{"compound": "Ba2BiFeS5", "space_group": "Pnma", "method": "r²SCANh", "θ_Debye [K]": 224}
{"compound": "LuCoC2", "space_group": "Amm2, orthorhombic", "method": "PBE0", "θ_Debye [K]": 496, "observed": "Debye temperature 444 K (orthorhombic CeNiC2-type, calorimetric, low temperature specific heat)"}
{"compound": "CaBi2", "space_group": "Cmcm", "method": "r²SCANh", "θ_Debye [K]": 155, "observed": "Debye temperature 157 K (orthorhombic ZrSi2 type, single crystal, calorimetric, low-temperature specific heat in 500 Oe)"}